compound	space group	functional	result	observed
tetragonal Ag₄SO₄	I4̄2m	r²SCAN	formation energy per atom -0.72 eV atom⁻¹	-
cubic PdTe₂	Pa3̄	r²SCAN	V/N 24.7 Å3/atom	PdTe2 (P-3m1): volume 23.90 Å³/atom (113 K, diffraction)
monoclinic YGeF₇	P2₁/c	r²SCAN	conduction-band effective mass normal to the (001) plane 0.75 m_e; electron effective mass along the b axis 0.90 m_e; electron effective mass along a 0.98 m_e	-
Nb5NiRu6	Immm	r²SCAN	resistivity × MFP, worst axis 29.8 ×10⁻¹⁶ Ω m²	-